Zr5Te (space group C2/m, no. 12); DFT-r2SCAN; K0: 96 GPa
LuHfTaO6 (space group P42nm, no. 102); HSE06+BSE (remark: doubtful); Eb^exc of the direct-exciton ground state: 0.586 eV; n at 589 nm including e–h interaction: 2.202
rutile titania; a symmetry test for piezoelectricity; maximum thickness-extensional electromechanical coupling k_t²: 0.0 %; d33,max: 0.0 pC/N; absolute value of the piezoelectric charge constant d33 along the c axis: 0.0 pC/N; highest longitudinal piezoelectric stress constant: 0.00 C/m2; largest thin-film transverse piezoelectric coefficient e31,f: 0.00 C/m2; piezoelectric voltage coefficient g33 along the direction of its maximum: 0.0 mV m/N
MgHfPt2Sb2 (space group R3m); r2SCAN+rVV10; ρ: 11.03 g/cm^3; energy above the convex hull of competing phases: 16 meV/atom; E_coh: 5.31 eV/atom; electronic density of states at the Fermi level N(EF): 0.01 per eV per atom
LaPt2 (space group P6/mmm, no. 191); DFT-r2SCAN; unscreened free-carrier plasma energy ħω_p: 3.86 eV; smallest principal Drude plasma energy ħω_p: 3.53 eV; first (lowest) plasmon energy: 8.58 eV; solar absorptance αs (opaque): 51 %; visible light transmittance of a 10 nm film: 17 %; width of the hyperbolic frequency range: 0.00 eV
Ta3Ru4Cu (space group Pmmm, no. 47); DFT-r2SCAN; DOS near EF (about ±0.2 eV): 0.289 states/eV per atom
Cs2Rb2PtO4 (space group C2/m, no. 12); DFT-r2SCAN; formation energy: -1.23 eV/atom
amorphous SiO2/largely crystalline HfO2 with an oxide layer whose cations are 50% B and 50% P; DFT-r2SCAN (remark: a learned potential made the glass); threshold voltage shift: -0.343 V; thickness gain: 3.064 Å; formation energy per cation from the crystalline oxide: -0.333 eV
Ba2Mg2GeSi (space group P4mm); DFT-r2SCAN; single-crystal elastic constant C11: 81.3 GPa; single-crystal elastic constant C12: 10.5 GPa; single-crystal elastic constant C13: 22.3 GPa; single-crystal elastic constant C33: 52.3 GPa; single-crystal elastic constant C44: 20.6 GPa; single-crystal elastic constant C66: 38.2 GPa
La3PtCu2In3 (space group P-62m, no. 189); DFT-r2SCAN; principal component of the electric field gradient at the lanthanum site: 8.85 ×10²¹ V/m²; La NQCC (absolute value): 44.1 MHz; position of the highest-frequency peak in the lanthanum NQR spectrum: 9.42 MHz; principal component of the electric field gradient at the copper site: 6.97 ×10²¹ V/m²; Cu-site field-gradient asymmetry parameter: 0.00
Zr5SiBi3 (space group P63/mcm); DFT-r2SCAN; resistivity–mean free path product along the worst axis: 43.6 ×10⁻¹⁶ Ω m²
Mn2RhI6 (space group C2/m); r2SCAN+U+rVV10; E_hull: 62 meV/atom; ρ: 5.52 g/cm^3; E_form (SOC): -0.591 eV/atom
La2RhZn5 (space group Cmcm, no. 63); DFT-r2SCAN; average Bader volume of La: 22.4 Å3; average Bader volume of Rh: 26.2 Å3; average Bader volume of Zn: 17.8 Å3
Ca2NbVO6 (space group P21/c, no. 14); r2SCAN+U; me* (DOS): 1.9 m_e; conduction band effective density of states Nc at 300 K: 6.4e+19 cm⁻³; ΔE to next CB (same spin): 0.15 eV; mh: 7.7 m_e; hole DOS mass mdh: 9.4 m_e; valence band effective density of states Nv at 300 K: 7.3e+20 cm⁻³
Na2YPaTe4 (space group P2/m, no. 10); r2SCAN+rVV10; DOS at the Fermi level: 0.25 per eV per atom
Ti3SnC (space group Cmcm), neutral C vacancy, C-rich; DFT-r2SCAN; formation energy before relaxation: 3.37 eV; net moment change: 0.0 μ_B
CdHf(PO4)2 (space group C2/m); r2SCAN shifted to the HSE06 gap; n(0): 1.72; high-frequency relative permittivity: 2.95; refractive index n (λ = 589 nm): 1.73; long-wavelength refractive-index anisotropy: 0.053; double refraction for 589 nm light: 0.056; V-number: 58
Zr5FeSb3 (0001) (space group P63/mcm, no. 193), Zr3Sb3-terminated, with Zr2Fe beneath; DFT-r2SCAN; vacuum work function: 3.97 eV
Cu2GeO4 (space group P42/mcm, no. 132); r2SCAN+U; largest altermagnetic band splitting: 0.31 eV; mean altermagnetic band splitting: 0.029 eV; energy of the lowest non-altermagnetic order relative to the lowest altermagnetic order: 1.4 meV per magnetic atom
K2PbS2 (space group P21/c); r2SCAN+rVV10; electron band mass: 0.76 m_e
Ni0.5Zn0.5CO3 (space group R-3c, no. 167), random solid solution; r2SCAN+U; mean separation between nearest-neighbor nickel and oxygen atoms: 2.08 Å; mean separation between nearest-neighbor zinc and oxygen atoms: 2.10 Å
β-Na2CuP2O7, 300 K; DFT-r2SCAN; κL,a: 1.6 W m-1 K-1; κ_lat (b axis): 1.4 W m-1 K-1; lattice thermal conductivity along [001]: 1.9 W m-1 K-1
ScIrO4 (space group P21/c); DFT-r2SCAN; shear modulus: 73.8 GPa; Young modulus: 196 GPa; Poisson ratio (ν): 0.33; ρ: 7.46 g/cm^3; hydrostatic bulk modulus: 192 GPa; AU: 0.65
barium titanium oxide (space group Amm2, no. 38), substitutional yttrium impurity at the barium site (Y_Ba), 1 out of 8; PET-OMat-S (machine-learned potential); energy of substitution: -0.63 eV
germanium oxide (space group Pna21, no. 33); r2SCAN+rVV10; calculated lowest direct band-gap energy E_dir: 4.479 eV; vs observed: GeO2 (rutile, P42/mnm): band gap 4.68 eV (10 K, optical absorption)
CuZn2AlSe4 (space group I-42m, no. 121); DFT-r2SCAN (remark: signs depend on the cell's orientation); ionic contribution to the clamped EO tensor element r41: 0.56 pm/V; ionic contribution to the clamped EO tensor element r63: 0.29 pm/V
CdI2-type hafnium disulphide; r2SCAN+rVV10; splitting of the top two valence bands: 0.09 eV
WRh3 (0 0 1) (space group Pmmn, no. 59), film thickness 9.5 Å; r2SCAN+D3(BJ)+SOC; vacuum work function: 4.95 eV
CrMn2Co3 (space group Cmmm, no. 65); DFT-r2SCAN; magnetic moment per atom: 1.85 μB/atom
Sr2BiAs2 (space group P4/mbm); DFT-HSE06; calculated E_gap: 0.00 eV
La2ZnPtO6 (space group R-3, no. 148); DFT-r2SCAN; K0: 170 GPa
MgSi(BO3)2 (space group R-3, no. 148); HSE06+D3; magnetic moment per atom: 0.00 μB/atom